Crystal  Symmetry  Case  Theory  Remark  Result  observed
MgZn  P63/mmc  -  r²SCAN, from the optical spectrum  -  ħω_p (Drude) 6.21 eV  -
orthorhombic FeIrB₄  Pmm2, orthorhombic  -  r²SCAN  -  heat of formation -0.12 eV atom⁻¹  -
omega-titanium  -  shear strain of +2.25% between the [11-20] and [0001] directions  PET-MAD-S 1.6 (machine-learned potential)  -  strain-induced change in total energy 1.469 meV/atom; stress in shear 1.167 GPa  -
KNi2TeS  I4mm  double counting: fixed, kelvin: 600  PBEsol+DMFT at 600 K with a fixed double counting  -  DMFT magnetic-ion character of the band-edge states (lesser of the two edge values, 0 if there is no gap or a broad band defines it) 0.0 %  -
orthorhombic Nb₃O₂Cl₅  Pnnm, orthorhombic  -  r²SCAN+rVV10  -  theoretical Kane energy at the minimum direct band gap 0.00 eV  -
cubic potassium tantalate  -  at 10 gigapascals  LAK  -  average electron effective mass 0.43 m0  KTaO3 (perovskite, Pm-3m) at ambient pressure: electron mass = 0.8 m_e (density-of-states, Seebeck coefficient)
monoclinic AgHgMnI₅  P2₁, monoclinic  -  r²SCAN+rVV10  -  heat of formation -0.42 eV atom⁻¹  -
tetragonal HfZrTiN₃  I4mm, tetragonal  -  GGA-PBEsol  -  K0 273 GPa  -
Mg3Sb2  P-3m1  at 1 GPa  LDA  doubtful: the gap is so narrow that the bands may be crossed or inverted  theoretical electronic band gap 0.12 eV  Mg3Sb2 (hexagonal, P-3m1) at ambient pressure: band gap = 0.82 eV
rhombohedral PbSb₂Te₄  R-3m, rhombohedral  -  rev-vdW-DF2  -  mass per unit volume 6.92 g/cm3  -
Ra5Ba  Cmmm  -  r²SCAN  -  heat of formation 0.00 eV atom⁻¹  -
tetragonal KCo₂P₂  I4/mmm, tetragonal  -  r²SCAN  -  mass per unit volume 4.15 g/cm3; ΔE vs. competing phases -85 meV/atom; E_coh 4.00 eV atom⁻¹; electronic density of states at the Fermi level N(EF) 0.34 per eV per atom  -
monoclinic NiFe₃O₆  Cm, monoclinic  -  r²SCAN+U  -  mass per unit volume 4.91 g/cm3; ΔE vs. competing phases 119 meV/atom  -
LiCo3O4  Cmmm  -  r²SCAN+U  -  mass per unit volume 5.54 g/cm3  -
orthorhombic SrBiO₂I  Cmcm, orthorhombic  -  r²SCAN, quasi-harmonic to first order  -  r²SCAN orientation-averaged coefficient of linear thermal expansion at room temperature 17.8 ppm/°C; mode-averaged Grüneisen parameter at room temperature calculated with the r²SCAN functional 1.24  -
Mn6Ru2Cu  I4/mmm  -  GGA-PBE  -  maximum local magnetic moment 2.95 Bohr magnetons; magnetisation μ0M 0.00 T; Fermi-level spin polarization magnitude 0.0 %  -
LiBeN  P21/c  -  r²SCAN  -  theoretical electronic band gap 2.60 eV  -
cubic NbFeSb (niobium iron antimonide)  F-43m, cubic  -  GGA-PBEsol  -  arithmetic mean of the Voigt and Reuss shear moduli 87.36 GPa; Young's modulus (Voigt–Reuss–Hill average) 226.3 GPa; C11 342.2 GPa; C12 105.0 GPa; C44 71.06 GPa; Poisson's ratio (Voigt–Reuss–Hill average) 0.295  -
Cu3NiS4  P-43m  -  r²SCAN  -  heat of formation -0.23 eV atom⁻¹  -
TaNbN2  Pmm2  -  PET-OMat-S (machine-learned potential)  -  lowest ω_opt(Γ) (< 0 if imaginary) 198.4 cm^-1  -
cubic LiRhGa₂  Fm-3m, cubic  -  GGA-PBEsol  -  volume 13.4 Å^3/atom  volume = 13.55 Å³/atom (diffraction)
KGaO2  R-3m  -  r²SCAN  -  volume 12.1 Å^3/atom  KGaO2 (Pbca): volume = 15.07 Å³/atom (diffraction)
orthorhombic MgZn₂Cl₆  I2₁2₁2₁, orthorhombic  -  rev-vdW-DF2  -  mass per unit volume 2.67 g/cm3; ΔE vs. competing phases 38 meV/atom  -
monoclinic Na₂(N₃)I  P2₁/c, monoclinic  -  r²SCAN  -  volume 20.8 Å^3/atom  -
hexagonal TiMoCo₆  P-6m2, hexagonal  -  GGA-PBEsol  -  lowest ω_opt(Γ) (< 0 if imaginary) 149.2 cm^-1; phonon-limited basal-plane resistivity at room temperature 14.73 μΩ cm; ρph(300 K) along c 11.40 μΩ cm; electron-phonon mass enhancement parameter λ 0.217; electron mean free path at room temperature 7.845 nm  -
monoclinic ordered Si₀.₂₅Ge₀.₇₅O₂  C2, monoclinic  neutral oxygen vacancy (site 3 of 4), 24-atom host supercell, chemical potentials taken from the elemental phases  PBE+D3(BJ)  -  formation enthalpy 2.82 eV  -
hexagonal SrLuTcH₆  P6₃mc, hexagonal  -  r²SCAN  -  mass per unit volume 6.57 g/cm3; ΔE vs. competing phases 15 meV/atom; E_coh 3.51 eV atom⁻¹  -
zincblende cadmium telluride  F-43m, cubic  +0.8% uniaxial strain parallel to [110]  GGA-PBEsol  -  K0 41 GPa  unstrained CdTe (zincblende, F-43m): bulk modulus = 42 GPa
rhombohedral InSbSTe₂  R3m, rhombohedral  ultrathin sheet, 2 ML  PBE+D3(BJ)  -  theoretical electronic band gap 0.00 eV  -
tetragonal NaMn₂HS₂  I4mm, tetragonal  -  r²SCAN  -  mass per unit volume 3.00 g/cm3; E_coh 3.46 eV atom⁻¹  -
triclinic Y₂Mn₃O₆  P-1, triclinic  -  r²SCAN+U  -  net spin moment 0.00 μB/atom  -
tetragonal UOI₄  I4/m, tetragonal  -  r²SCAN+rVV10  -  valence-band-edge weight projected onto oxygen p orbitals 2 %  -